Simulation summary

Task: estimate the BEEF-vdW result for Bi4Sb2SeTe8 (Cm) (remark: doubtful: it includes the strain energy of another functional's geometry).
Answer: ΔHf -0.20 eV atom⁻¹

Task: estimate the DFT-r2SCAN result for the (100) facet of Ga2Mn2Ge (C2/m) (outermost layer Ge, subsurface MnGa and, on the other side, outermost layer MnGa, subsurface MnGa).
Answer: mean surface energy γ 1.14 J m⁻² and tensile surface stress averaged over both faces and all in-plane directions -0.4 N/m

Task: estimate the r2SCAN shifted to the HSE06 gap result for Co25Ba6S27 (P-1).
Answer: zero-frequency electronic refractive index 3.61, optical dielectric constant 13.0, real part of the complex refractive index at 589 nm 3.13, zero-frequency electronic birefringence Δn(0) 0.148, 589 nm birefringence 0.398 and threshold energy for direct absorption of 1 per micrometer 1.00 eV

Q: What does r2SCAN+U give for InVBr2F (P4/mmm)?
A: The average electron effective mass is 0.25 m₀.

Q: What does DFT-r2SCAN give for GaY3O6 (Cmc2_1) (at 8 GPa)?
A: The frequency of the lowest Γ-point optical mode (negative values denote imaginary frequencies) is 95.74 cm⁻¹.

In the lab, Ti3C2Si (P63/mmc) at ambient pressure shows a volume of 12.06 Å³/atom (diffraction).
Q: What does DFT-r2SCAN give for alpha-Ti3C2Si (at 1.5 GPa)?
A: The V/N is 11.9 Å³/atom.

Q: What does r2SCAN+rVV10 give for a HfO2(011) [Pbca]/trigonal GeO2(10-10) stack?
A: The shortest interfacial contact distance is 1.75 angstrom and the dipole potential step across the interface is -2.88 eV.

Q: What does DFT-r2SCAN give for PtIr2V3 (Imma)?
A: The vanadium 3d occupation number per atom is 3.9, the V 3d-band center vs. EF (occupied states) is -2.07 eV, the iridium 5d occupation number per atom is 7.9, the Ir 5d-band center vs. EF (occupied states) is -3.55 eV, the platinum 5d occupation number per atom is 8.8 and the Pt 5d-band center vs. EF (occupied states) is -4.30 eV.

Task: estimate the DFT-r2SCAN result for ZrB (Pnma).
Answer: B–B nearest-neighbor distance 1.89 angstrom and first-neighbor distance r(Zr–B) 2.53 angstrom

Task: estimate the r2SCAN+rVV10 result for RhHgCsCl6 (P312).
Answer: conduction-band density-of-states effective mass 11 m₀, effective conduction band density of states (300 K) 8.7e+20 cm^-3, energy offset of the second conduction band from the first 0.01 eV, hole eff. mass 9.0 m₀, density of states effective mass of holes 18 m₀ and Nv at room temperature 1.8e+21 cm^-3

Q: What does DFT-r2SCAN give for RbSc(SO4)2 (P-3m1)?
A: The first-neighbor distance r(S–O) is 1.45 angstrom, the first-neighbor distance r(Sc–O) is 2.07 angstrom and the first-neighbor distance r(Rb–O) is 3.13 angstrom.

Task: estimate the PET-OMat-S (machine-learned potential) result for LuSc4 (I4/mmm).
Answer: Debye characteristic temperature from elastic data 243.7 K

Q: What does r2SCAN with spin–orbit coupling give for AlFeLa2O6 (R-3)?
A: The magnetic anisotropy constant K is 0.035 MJ/m³ and the magnetocrystalline anisotropy energy is 0.026 meV per magnetic atom.

Task: estimate the DFT-r2SCAN result for Pd3Cu3Se8 (R-3m).
Answer: bare Drude plasma energy 2.74 eV, first (lowest) plasmon energy 18.75 eV, −ε1/ε2 at 633 nm 0.08, total solar absorptance of an opaque surface 44 %, daylight transmission at 10 nm thickness 25 % and bandwidth of hyperbolic dispersion 0.00 eV

Q: What does DFT-r2SCAN give for K3B6O10Cl (R3m) (at 600 K)?
A: The cubic anharmonic force as a percentage of the harmonic force at classical thermal displacements is 17 and the percentage of κ_lat carried by phonon coherences is 47.

Q: What does DFT-r2SCAN give for InLa2O2 (I4/mmm)?
A: The V/N is 23.8 Å³/atom.

Task: estimate the DFT-HSE06 result for ZrCdNa2O4 (P2/c).
Answer: net spin moment 0.00 μB per atom

Task: estimate the r2SCAN+rVV10 result for Ir(110)/monolayer HfSe2 (remark: the sheet didn't stay whole).
Answer: unrelaxed work of separation W_sep 2.011 J m⁻², interfacial separation d_int 2.148 angstrom and work function Φ of the contact 4.844 eV

Task: estimate the DFT-r2SCAN result for In2Hf (Pnma).
Answer: principal EFG component Vzz at the Hf site 6.93 ×10²¹ V/m², EFG asymmetry parameter η at the Hf site 0.85, unsigned quadrupole coupling constant (QCC) of Hf 565 MHz and highest pure quadrupole resonance frequency of hafnium 112 MHz

Q: What does r2SCAN with HSE06 band edges give for interstitial Hf in HfZr3O8 (P1) (remark: further charges may be stable)?
A: The zero-phonon line energy E_ZPL for capture of a hole by the defect with charge +2 is 3.59 eV, the luminescence band maximum for radiative capture of a hole by the defect with charge +2 is 2.90 eV and the PL band width W(300 K) for hole capture by the +2 state is 0.60 eV.

Task: estimate the r2SCAN with spin–orbit coupling result for NbFeNaS3 (P2_1/m).
Answer: μ_orb of Fe (spins ∥ b) 0.045 μB, μ_orb of Nb (spins ∥ b) -0.024 μB, orbital moment of Fe with magnetisation in the [1 0 −0.04] direction 0.041 μB and orbital moment of Nb with magnetisation in the [1 0 −0.04] direction -0.022 μB

Task: estimate the DFT-r2SCAN result for Zn4Pt5Nb (P4/mmm).
Answer: Nb 4d contribution to N(EF) in states per eV per Nb atom 0.92, Pt 5d contribution to N(EF) in states per eV per Pt atom 0.20 and Zn 3d contribution to N(EF) in states per eV per Zn atom 0.009

Task: estimate the r2SCAN with the coupling to phonons result for Nb5C4N (P-3m1).
Answer: electronic heat capacity coefficient γel (r2SCAN functional) 9.38 mJ/(mol K²)

Q: What does DFT-PBEsol give for TiTa3C (P21/m)?
A: The ρ_calc is 13.31 g/cc and the density of states at the Fermi level is 0.82 per eV per atom.